Computed values

formula & space group & system & method & remark & result & observed \\
\hline
SrGeAs2O8 & C2/m & - & GW (G0W0@HSE06) & - & calculated E_gap 6.40 eV & - \\
BaCdPF & P4/nmm & - & r2SCAN+rVV10 & - & total magnetic moment per atom 0.00 μB per atom & - \\
orthorhombic Cr2Mo3O12 & Pbcn & - & r2SCAN+U shifted to the HSE06 gap & - & n_a(589 nm) 2.04; index of refraction for b-polarized light (589 nm) 2.06; index of refraction for c-polarized light (589 nm) 2.05 & - \\
NaLuSiO4 & Pnma & - & an estimate of Ce³⁺'s light (PBEsol ΔSCF and a learned potential's force constants, scaled to measurement) & - & est. Ce(III) 5d-to-4f transition energy in emission 3.22 eV & - \\
NaCaSb & F-43m & - & M05 & - & calculated E_gap 3.41 eV & - \\
ZrZn2Ga3 & Cmmm & - & r2SCAN & - & Im ε_inter at ħω = 3 eV 26; Im ε_inter at ħω = 5 eV 8.4 & - \\
RbCr2HfO8 & C2/m & - & r2SCAN & - & avg. spin mag. moment per Cr (own + induced) 0.50 μB & - \\
ScAlTeO6 & P-31c & - & r2SCAN & - & electron eff. mass (ab plane) 1.3 mₑ; electron effective mass along [001] 1.2 mₑ & - \\
HfTi2Cr2N5 & R3m & (0001) biaxial strain, ε = +0.8% & HSE12 & - & calculated E_gap 0.00 eV & - \\
ReF5 & C2/c & - & r2SCAN+rVV10 shifted to the HSE06 gap & - & index of refraction for b-polarized light (589 nm) 1.75; index of refraction for c-polarized light (589 nm) 1.77; refractive index along a* (λ = 589 nm) 1.79 & - \\
MgHg2S3 & Immm & - & r2SCAN & - & mean density of states in a window of roughly ±0.2 eV centred on E_F 0.231 states/eV per atom & - \\
Mg2Cd3Te5 & R3m & -1% biaxial strain in the (10-10) plane & PBEsol & - & calculated minimum direct energy gap 1.103 eV & Cd0.6Mg0.4Te (alloy, F-43m): band gap = 2.35 eV (film, 5 K) \\
Sr2Co(OH)6 & P2_1/c & - & r2SCAN+U and HSE06 & - & electronic dielectric constant 2.89; vibrational part of the static dielectric constant 8.84; real part of the refractive index 1.70; optical anisotropy Δn 0.007; below-gap reflectance 0.067; electronic polarisability 13.2 Å³ per formula unit & - \\
ZrSnS3 & Pnma & holes & r2SCAN + SOC & The undoped crystal's own electrons and holes change the coefficient by 10 μV/K or more up to 10¹⁸ per cm³ at 900 K, and the second set's often at heavier doping and lower temperature too. Those values hang on the gap, and on giving electrons and holes the same relaxation time. r2SCAN usually makes a gap too narrow. HSE06 gives these bands a gap of 1.52 eV & S at carrier concentration 1e+18 cm⁻³ and T = 600 K 599 μV/K; S at carrier concentration 1e+19 cm⁻³ and T = 600 K 402 μV/K; S at carrier concentration 1e+20 cm⁻³ and T = 600 K 210 μV/K; S at carrier concentration 1e+21 cm⁻³ and T = 600 K 59 μV/K & - \\
AlIrBr6 & C2 & - & HSE06 & - & calculated minimum vertical gap between the valence and conduction bands 3.28 eV; calculated band gap in the presence of spin-orbit coupling 3.18 eV; calculated lowest direct bandgap including spin-orbit interaction 3.23 eV & - \\
KRb5Ag2Br4 & C2/m & - & PBEsol & - & electron band mass 0.67 mₑ & - \\
Zr6AlSe2 & Pnnm & - & r2SCAN & - & density of states at the Fermi energy 0.63 per eV per atom & - \\
CeRu2B2 & Fddd & 99Ru Mössbauer spectrum & r2SCAN & - & Ru isomer shift δ (vs. Ru metal) 0.04 mm/s; Mössbauer quadrupole coupling of ruthenium 1.02 mm/s; ruthenium electric field gradient (V_zz) 13.2 ×10²¹ V/m²; electric field gradient asymmetry η at the ruthenium nucleus 0.45 & - \\
Ag2MgSiSe3S & Cm & (001) facet & r2SCAN & may be polar & surface energy per unit area 1.02 J/m^2 & - \\
Ag3FePd3O8 & C2/m & - & r2SCAN+U & - & average Bader volume of Ag 22.3 Å³; average Bader volume of Fe 8.0 Å³; average Bader volume of Pd 11.8 Å³; average Bader volume of O 12.0 Å³ & - \\
Mg2Cd3S5 & Imm2 & metal: Mg & r2SCAN+rVV10 & - & reduction limit V_red (vs. Mg) 0.91 V; Q_red (first step, Mg uptake) 294 mAh/g; V_ox vs. Mg 1.69 V; specific capacity for magnesium removal in the first oxidation step 98 mAh/g & - \\
Sr2TiVN4 & P4/nmm & u: 4.0, double counting: following, bands: pbesol, kelvin: 600 & PBEsol+DMFT at 600 K with U = 4 eV, paramagnetic & - & E_g (DMFT, paramagnetic) 0.0 eV; correlation-induced mass enhancement calculated with DMFT 3.05; DMFT Sommerfeld coefficient C_el/T per formula unit 22.7 mJ/(mol K²); largest long-lived local moment along one axis in paramagnetic DMFT 0.80 μB; largest single-axis instantaneous local moment from dynamical mean-field theory 1.69 μB & - \\
Hf4ZrC5 & I4/m & - & HSE06 & - & calculated E_gap 0.00 eV & - \\
Pd8Au2Te & Immm & - & r2SCAN & - & ω_p 3.96 eV; v_F,rms 4.70 ×10⁵ m/s; ρλ 16.1 ×10⁻¹⁶ Ω m²; smallest principal plasma frequency 3.46 eV; ω_p,max 4.27 eV; resistivity × MFP along the best axis 15.3 ×10⁻¹⁶ Ω m² & - \\
Ca2ScAlS5 & Cmc21 & at 600 K & r2SCAN & - & median velocity of phonons carrying heat along the best-conducting direction 1.8 km s⁻¹; median lifetime of heat-carrying phonons along the direction of highest thermal conductivity 0.98 ps & - \\
Ba6AsS2I3 & C2/m & - & r2SCAN+rVV10 & - & S 3p orbital occupancy per atom 5.4; occupied S 3p band center relative to the Fermi level -4.01 eV; I 5p orbital occupancy per atom 5.7; occupied I 5p band center relative to the Fermi level -5.48 eV & - \\
calcite-type VBO3 & R-3c & - & r2SCAN+U & - & fully spin-polarised energy range at the top of the valence band 1.86 eV; energy of the other spin channel's band edge above the conduction band minimum 1.51 eV & - \\
TaMn2 & P63/mmc & - & r2SCAN & - & shear modulus of elasticity 115 GPa; Young's modulus 262 GPa & - \\
K2RuONBr5 & Pnma & - & r2SCAN+rVV10 & - & electron effective mass along [001] 1.2 mₑ; electron effective mass along [010] 2.4 mₑ; electron effective mass along [100] 3.8 mₑ & - \\
Sr2ZnS3 & Pnma & As on the S site (site 2 of 3), 1 out of 24 & HSE06 & - & energy of substitution 3.13 eV & - \\
WTi2ZrC4 & R3m & - & PBEsol & - & heat of formation -0.69 eV atom⁻¹ & - \\
Fr2MoF5 & P4/mmm & - & HSE06 & - & calculated E_gap 3.62 eV & - \\